formula  space group  system  method  result  measured
ZnTe  P63/mmc  -  LDA  formation energy -0.12 eV per atom  ZnTe (zincblende, F-43m): formation enthalpy -0.6177 eV/atom (298 K)
ScHO  F-43m  -  r2SCAN+D4  mass density 3.54 g cm⁻³; E_hull (compound itself excluded from the hull) 29 meV atom⁻¹  -
HgCa2Br6(0001) slab  R-3  against: CdTe  band alignment in DD-RSH-CAM (as a correction to r2SCAN+rVV10)  CBO with respect to CdTe (DD-RSH-CAM) -0.04 eV; DD-RSH-CAM barrier height Φh for holes coming from CdTe 2.94 eV; minimum carrier injection barrier from CdTe (DD-RSH-CAM) -0.04 eV  -
B2 AlRu  Pm-3m  -  PET-OMat-S (machine-learned potential)  formation energy -0.63 eV per atom  formation enthalpy -124 kJ/mol, or -0.643 eV per atom (by direct synthesis calorimetry)
In2Pd3K  P6/mmm  -  r2SCAN  volume per atom 21.3 Å³/atom  -
α-quartz SiO2  P3121  (0001) plane strained biaxially by +0.5%  PBEsol  lowest Γ-point phonon frequency excluding acoustic modes (imaginary reported as negative) 117.8 cm^-1; directionally averaged lattice thermal conductivity κL at 300 K 4.619 W m-1 K-1; in-plane (⊥ c) lattice thermal conductivity at 300 K 3.747 W m-1 K-1; c-axis phonon thermal conductivity κph at T = 300 K 6.362 W m-1 K-1; orientation-averaged phonon thermal conductivity at 300 K for isotopically pure material 4.628 W m-1 K-1  unstrained SiO2 (quartz, P3121): thermal conductivity 8.8 W/(m K) (soil mineral component), thermal conductivity 9.2 W/(m K) (single crystal, along c, 298 K); unstrained SiO2 (α-quartz, P3121): thermal conductivity 7.5 W/(m K) (in the basal plane, 250 K)
Nb4Ag2O11  Cmm2  -  r2SCAN  magnetization M 0.00 μB per atom  -
FeO  Immm  -  r2SCAN+U  mass density 5.84 g cm⁻³  FeO (wüstite, NaCl type, Fm-3m): density 5.7 g/cm³ (iron-deficient Fe1-xO)
SrN2  I4/mmm  -  the RPA on formation and cohesion (on r2SCAN's orbitals)  formation energy from exact exchange plus RPA correlation (EXX+RPA) -0.44 eV per atom; atomisation energy per atom within the random phase approximation (RPA) 4.13 eV per atom  -
Li2C3Se  R32  -  r2SCAN  G-modulus 40.3 GPa; elastic modulus 98.5 GPa  -
PtYSb  F-43m  -  PET-OMAD-S (machine-learned potential)  formation energy -1.23 eV per atom  -
KZn4AsP2  R-3m  temperature: 300, doping: 20  a relaxation time of 10 fs in r2SCAN with spin-orbit coupling  power factor S²σ at optimal electron doping at 300 K for a relaxation time of 10 fs 33.6 μW/(cm K²); peak thermoelectric power factor (PF) for holes at 300 K with a constant relaxation time of 10 fs 6.3 μW/(cm K²)  -